Computed values

We ran r²SCAN on amorphous Ga90Hf10 oxide (remark: a learned potential made the glass) and found that its static dielectric constant is 12.538.
We ran r²SCAN on Mg2HfO4 (Fd-3m) and found that its energy offset between the first and second valence bands is 0.00 eV.
When Si0.46875Ge0.53125/Si0.5Ge0.5 on Si(001) is calculated with HSE06 with spin–orbit coupling, the conduction band offset of Si0.5Ge0.5 with respect to Si0.46875Ge0.53125 is -0.0102 eV, the valence band offset of Si0.46875Ge0.53125 with respect to Si0.5Ge0.5 is 0.0329 eV, the calculated band gap E_g of Si0.46875Ge0.53125 is 0.758 eV and the calculated band gap E_g of Si0.5Ge0.5 is 0.781 eV.
We ran r²SCAN on Ca5Cu3 (I4/mcm) and found that its electron count per formula unit in the interstitial region is 0.04.
We ran r²SCAN+U on NiSbF5 (C2/c) and found that its V/N is 14 Å^3/atom.
When Mg2PdSi (R3m) is calculated with r²SCAN, the real part of the dielectric function at 633 nm is -0.12 and the Im(ε) at 633 nm is 11.
When xenotime-type scandium arsenate is calculated with r²SCAN, the root-mean-square displacement of Sc along one axis at 0 K is 0.041 Å, the root-mean-square displacement of As along one axis at 0 K is 0.033 Å and the root-mean-square displacement of O along one axis at 0 K is 0.058 Å.
When CuSeO4 (C2221) is calculated with HSE, the calculated E_gap is 3.8 eV.
When K4NpO2(SO4)2Cl (P2/c) is calculated with r²SCAN+U, the m(Np) is 1.57 μ_B.
We ran r²SCAN on ZrAuSn (Pnma) and found that its unit cell dimension a is 6.746 Å, its lattice parameter b is 4.526 Å, its lattice parameter c is 8.154 Å, its volumetric mass density is 10.86 g/cm3 and its average distance from each atom to its closest neighbor is 2.807 Å.
When an Al vacancy in θ-alumina (C2/m) is calculated with PBE0 (remark: v_Al(-3) may not be converged), the (−2/−3) triple acceptor level above the valence band is 2.80 eV.
We ran PBEsol+DMFT on Fe5PdPt6 (Immm) and found that its calculated E_gap is 0.0 eV.
We ran r²SCAN on Nb2CrB2 (P4/mbm) and found that its ħω_p is 2.84 eV, its r.m.s. Fermi speed is 3.57 ×10⁵ m/s, its electrical resistivity times electron MFP is 23.9 ×10⁻¹⁶ Ω m², its minimum plasma frequency is 2.71 eV, its Drude plasma energy (maximum over directions) is 3.09 eV and its ρ × λ (best axis) is 19.5 ×10⁻¹⁶ Ω m².
We ran HSE on VMo5 (Cmmm) and found that its lowest optical-branch frequency at the BZ center (negative for an imaginary mode) is 179.8 cm⁻¹.
We ran r²SCAN+rVV10 on hexagonal WS2(0001)/tetragonal Cu2CdGeTe4(103) and found that its W_sep is 0.239 J/m², its shortest nearest-neighbor distance across the interface is 2.32 Å and its interface dipole is -0.281 eV.
When Sc2CuSb (Amm2) is calculated with r²SCAN, the volume-specific absorption cross-section σ_abs/V of a small sphere in H₂O (400–700 nm) is 16 μm²/μm³ and the volume-specific absorption cross-section σ_abs/V of a small sphere in H₂O (700–1350 nm) is 7.0 μm²/μm³.
We ran HSE on PbZnH6F12 (R-3) and found that its calculated E_gap is 5.8 eV.
When ZrCoH3 (zirconium cobalt hydride) (Cmcm) is calculated with r²SCAN, the shear modulus of elasticity is 83.6 GPa, the E is 211 GPa, the Poisson ratio is 0.26, the volumetric mass density is 6.37 g/cm3, the bulk modulus B is 148 GPa and the A_U is 0.13. In the lab, it shows a density of 6.5 g/cm³.
We ran PET-OMAD-S (machine-learned potential) on Zr3Sc2Zn (P4/mmm) (remark: without LO-TO splitting) and found that its top zone-centre optical mode is 179 cm⁻¹.
When K3MgCoBiO6 (C2) is calculated with HSE, the lowest optical-branch frequency at the BZ center (negative for an imaginary mode) is 108.2 cm⁻¹.
When CeNbN3 (P21/m) is calculated with r²SCAN, the effective hole mass along a direction tilted 20° from the c axis is 0.88 m0, the hole mass along the b-axis is 0.93 m0 and the hole effective mass m_h* at 20° from the (100) normal is 3.9 m0.
We ran r²SCAN+rVV10 on Na2Mg(SO3)2·2H2O (P-1) and found that its exfoliation energy (E_exf) is 32.8 meV Å⁻², its E_exf is 55 meV per atom, its monolayer ionization energy is 5.80 eV and its monolayer electron affinity is 0.74 eV.
We ran r²SCAN on FeZn2 (Cmcm) and found that its mean Bader charge on iron atoms is 0.09 e and its mean Bader charge on zinc atoms is -0.05 e.
When Sr2PtCuIn4 (Amm2) is calculated with r²SCAN, the elastic stiffness C44 is 26.7 GPa, the elastic stiffness C55 is 25.7 GPa and the elastic stiffness C66 is 51.7 GPa.
We ran r²SCAN on LaPt2SnSi (P4/nmm) and found that its ħω_p is 4.69 eV, its r.m.s. Fermi speed is 5.53 ×10⁵ m/s, its electrical resistivity times electron MFP is 13.2 ×10⁻¹⁶ Ω m², its minimum plasma frequency is 3.47 eV, its Drude plasma energy (maximum over directions) is 5.19 eV and its ρ × λ (best axis) is 10.8 ×10⁻¹⁶ Ω m².
We ran r²SCAN on Y3Ir2PtIn3 (P-62m) and found that its width of the hyperbolic region is 0.00 eV and its ⟨ε_2^inter⟩ (800–2500 nm) is 36.
We ran HSE on CuBeGaSe3 (Cm) and found that its calculated minimum direct band gap is 1.79 eV and its calculated band gap including spin-orbit coupling is 1.79 eV.
We ran r²SCAN+rVV10 on TlAg2GaTe4 (I-4) and found that its total DOS at the Fermi energy calculated with SOC is 0.008 per eV per atom.
We ran r²SCAN on CuPtTeO6 (C2/c) (evaluated at temperature T = 300 K) and found that its cubic-to-harmonic force ratio in percent at classical thermal displacements is 13, its four-phonon scattering as a percentage of all scattering of heat-carrying phonons is 11 and its percentage of κ_lat carried by phonon coherences is 2.
We ran spin-polarised G₀W₀@r²SCAN (with PBEsol+U's spin-orbit coupling added) on inverse trirutile Cr2WO6 (P42/mnm) (start: r²SCAN) and found that its fundamental gap from one-shot GW on top of r2SCAN with SOC included is 1.99 eV, its CBM exchange splitting Δ_ex (G₀W₀/r²SCAN + SOC) is 0.00 eV and its spin-orbit-corrected offset of the lowest empty d level above E_C in single-shot GW starting from r2SCAN is 0.00 eV.
We ran HSE on Nb3In (P4/mmm) and found that its V/N is 19 Å^3/atom. In experiments on Nb3In (Pm-3n), the volume is 18.64 Å³/atom (diffraction).
We ran r²SCAN+rVV10 shifted to the HSE06 gap on Ba3PN (P63/mmc) and found that its calculated blueshift of the absorption onset from the bandgap is 0.24 eV, its direct absorption edge (α = 10 μm⁻¹) is 2.12 eV, its direct absorption coefficient at 589 nm is 9.5 per μm and its photovoltaic efficiency limit of a 0.5 μm film from direct optical transitions is 23.7 %.